Simulation summary

c-boron nitride, +1% isotropic strain within the (111) plane; HSE06@PBE; calculated E_g^dir 10.40 eV; vs experimental value: BN (hexagonal (layered), P63/mmc): smallest direct gap 6.42 eV (film, 300 K, photocurrent excitation spectroscopy)
Cs4ZnPAs [R3m]; HSE06@PBE; calculated E_g^dir 1.703 eV
carbon [Fd-3m], at 12 GPa; PBE0@PBE; calculated E_g^dir 7.717 eV; vs experimental value: C (diamond, Fd-3m) at ambient pressure: smallest direct gap 7.4 eV (298 K)
gallium(II) sulfide, two-dimensional crystal; HSEsol; calculated E_g^dir 3.647 eV